{"formula": "Ti4Sn2BN", "sg": "P-3m1", "xc": "r2SCAN", "electrons per atom (filled shells, B 2p)": 2.7, "band centre from the Fermi level (filled shells, B 2p) [eV]": -2.12, "electrons per atom (filled shells, N 2p)": 4.1, "band centre from the Fermi level (filled shells, N 2p) [eV]": -5.53}
{"formula": "tetraboron carbide", "sg": "Cm, No. 8", "case": "positive charge carriers (holes)", "xc": "HSE06 + SOC", "highest power factor over relaxation time (300 K) [×10¹⁰ W/(m K² s)]": 13, "highest power factor over relaxation time (600 K) [×10¹⁰ W/(m K² s)]": 35, "highest power factor over relaxation time (900 K) [×10¹⁰ W/(m K² s)]": 60}
{"formula": "Ga2SiSe", "sg": "I-42d, No. 122", "xc": "r2SCAN+rVV10", "density [g/cm³]": 4.47, "energy above competing phases [meV/atom]": 42, "cohesive energy [eV/atom]": 3.69}
{"formula": "In(SO4)(OH)", "sg": "C2/c, No. 15", "xc": "r2SCAN", "electron density of states mass [m_e]": 0.46, "effective density of conduction states at 300 K [per cm³]": 7.9e+18, "distance to the next conduction band [eV]": 3.20, "hole mass [m_e]": 2.1, "hole density of states mass [m_e]": 2.3, "effective density of valence states at 300 K [per cm³]": 8.7e+19}
{"formula": "Ba3RhZn3", "sg": "C2/m, No. 12", "xc": "r2SCAN", "states at the Fermi level per eV per atom of its element (Ba 5d)": 0.74, "states at the Fermi level per eV per atom of its element (Rh 4d)": 0.39, "states at the Fermi level per eV per atom of its element (Zn 3d)": 0.006}
{"formula": "LiSr3IrO6", "sg": "C2/c, No. 15", "xc": "r2SCAN", "rms displacement along one axis at 298 K (Li) [Å]": 0.143, "rms displacement along one axis at 298 K (Sr) [Å]": 0.077, "rms displacement along one axis at 298 K (Ir) [Å]": 0.058, "rms displacement along one axis at 298 K (O) [Å]": 0.088}
{"formula": "Y2GeRuO8", "sg": "C2, No. 5", "xc": "r2SCAN", "energy above hull [meV/atom]": 18, "cohesive energy [eV/atom]": 5.87, "density [g/cm³]": 5.62}
{"formula": "C13H17N3OS", "sg": "P-1, No. 2", "xc": "r2SCAN+rVV10", "formation energy [eV per atom]": -0.10}
{"formula": "AuAl7", "sg": "Fm-3m, No. 225", "xc": "r2SCAN", "volume [Å³ per atom]": 15.9}
{"formula": "BeCN2", "sg": "Cmc21", "case": "temperature: 300", "xc": "r2SCAN", "lattice thermal conductivity along c at 300 K by the Boltzmann equation in r2SCAN [W/(m K)]": 138.96}
{"formula": "Ti5NbZn2", "sg": "I4/mmm, No. 139", "xc": "r2SCAN", "magnetisation [T]": 0.26, "spin polarisation at Fermi level [%]": -1}
{"formula": "Li2ZnSiSe4", "sg": "I-4", "xc": "r2SCAN + SOC", "r2SCAN gap with the coupling [eV]": 3.19}
{"formula": "Ca12Zn6Al", "sg": "Im-3, No. 204", "xc": "r2SCAN", "interband ε2 (0.5 eV)": 104, "interband ε2 (0.75 eV)": 42, "interband ε2 (1 eV)": 32, "interband ε2 (1.25 eV)": 28, "interband ε2 (1.5 eV)": 20, "interband ε2 (2 eV)": 7.5}
{"formula": "Mg30NiVO32", "sg": "P4/mmm, No. 123", "case": "calculated at 600 K", "xc": "r2SCAN+U", "cubic forces at classical thermal displacements percent of harmonic": 17, "four phonon percent of heat carrying phonons scattering": 8}
{"formula": "La2MgSb2", "sg": "P4/mbm, No. 127", "xc": "r2SCAN+rVV10", "volume [Å³ per atom]": 30.2}
{"formula": "C8H11N5O3", "sg": "P-1", "xc": "r2SCAN+rVV10 shifted to the HSE06 gap", "refractive index at long wavelengths": 1.74, "electronic permittivity": 3.03, "refractive index at 589 nm": 1.78, "birefringence at long wavelengths": 0.419, "birefringence at 589 nm": 0.473, "Abbe number": 25}
{"formula": "molybdenite (molybdenum(IV) sulfide)", "sg": "P6_3/mmc, No. 194", "xc": "HSE06 + SOC", "undoped conductivity over relaxation time (a, 900 K) [×10¹⁸ per Ω m s]": 0.0018, "undoped conductivity over relaxation time (c, 900 K) [×10¹⁸ per Ω m s]": 0.0010}
{"formula": "Sr2GeTe4", "sg": "Ama2", "xc": "r2SCAN + SOC", "r2SCAN gap with the coupling [eV]": 0.66}
{"formula": "InGa3N4", "sg": "Cm", "xc": "r2SCAN", "mean linear thermal expansion at 300 K [ppm/K]": 4.0, "mean linear thermal expansion from 300 to 1000 K [ppm/K]": 5.5, "fully quasi harmonic thermal expansion at 300 K [ppm/K]": 4.1, "mean Gruneisen parameter at 300 K": 0.85, "thermal pressure at 300 K [MPa/K]": 2.1, "zero point swelling [% of volume]": 0.67}
{"formula": "K2Zn3SnP4", "sg": "Cm, No. 8", "xc": "r2SCAN", "electron density of states mass [m_e]": 0.27, "effective density of conduction states at 300 K [per cm³]": 3.6e+18, "distance to the next conduction band [eV]": 1.27, "hole mass [m_e]": 0.44, "hole density of states mass [m_e]": 0.77, "effective density of valence states at 300 K [per cm³]": 1.7e+19}
{"formula": "WN", "sg": "Pnma", "xc": "HSE06", "bulk modulus [GPa]": 393, "expt.": "WN (P-6m2): bulk modulus = 342 GPa (powder, hydrostatic volume compression)"}
{"formula": "Mn3Fe", "sg": "Pmmm", "case": "(110) surface", "xc": "RPBE", "remark": "on (110), next to Fe and Mn", "energy of N2's fragments side by side in RPBE [eV]": -1.86}
{"formula": "K2TcCl6", "sg": "Fm-3m", "xc": "r2SCAN+rVV10", "mean field temperature [K]": 26, "Curie Weiss temperature [K]": -78, "magnon bandwidth [meV]": 9.0, "fastest magnon speed [km/s]": 6.6, "expt.": "Curie-Weiss temperature = -87 K (face-centred cubic, K2PtCl6 type)"}
{"formula": "largely disordered LuTi on amorphous Al2O3 with 7 O/nm² between them", "xc": "r2SCAN with HSE06 band edges", "remark": "a learned potential made the glass; doubtful", "hole barrier [eV]": 5.303}
{"formula": "Ti9GaAl2", "sg": "P4/mmm, No. 123", "xc": "r2SCAN", "reflectance (450 nm) [%]": 54, "reflectance (550 nm) [%]": 56, "reflectance (633 nm) [%]": 57, "reflectance (650 nm) [%]": 56}
{"formula": "Rh4CuAl3", "sg": "R-3m, No. 166", "xc": "r2SCAN", "plasma frequency [eV]": 5.02, "rms Fermi velocity [×10⁵ m/s]": 6.15, "resistivity times mean free path [×10⁻¹⁶ Ω m²]": 12.5, "lowest plasma frequency [eV]": 4.53, "highest plasma frequency [eV]": 5.25, "resistivity times mean free path along best axis [×10⁻¹⁶ Ω m²]": 11.7}
{"formula": "NaLi2MoO4", "sg": "P-42_1m, No. 113", "xc": "r2SCAN", "formation energy [eV per atom]": -1.75}
{"formula": "Cd3BeSe4", "sg": "P-43m, No. 215", "case": "point defect F_Se", "xc": "r2SCAN+rVV10 with HSE06 band edges", "transition level above valence band (+1/-1) [eV]": 1.24, "transition level below conduction band (+1/-1) [eV]": 0.88}
{"formula": "MnPt3O8", "sg": "R-3m, No. 166", "case": "freestanding sheet, 2-layer slab", "xc": "HSEsol", "remark": "not the ground state", "magnetic moment [μB per atom]": 0.25}
{"formula": "LaPd2Al2", "sg": "P4/nmm", "xc": "r2SCAN", "plasma frequency [eV]": 4.31, "rms Fermi velocity [×10⁵ m/s]": 4.39, "resistivity times mean free path [×10⁻¹⁶ Ω m²]": 12.8, "lowest plasma frequency [eV]": 2.71, "highest plasma frequency [eV]": 4.91, "resistivity times mean free path along best axis [×10⁻¹⁶ Ω m²]": 9.74}
{"formula": "rocksalt magnesium monoxide", "case": "Sc_Mg–N_O complex", "xc": "HSE06", "binding energy (positive if they attract) (Fermi level at mid-gap) [eV]": 1.00, "binding energy (positive if they attract) (Fermi level at the conduction band's bottom) [eV]": 0.73, "binding energy (positive if they attract) (between neutral defects) [eV]": 4.82}
{"formula": "Th5Sn3O", "sg": "P6_3/mcm, No. 193", "xc": "r2SCAN", "volume [Å³ per atom]": 26.8}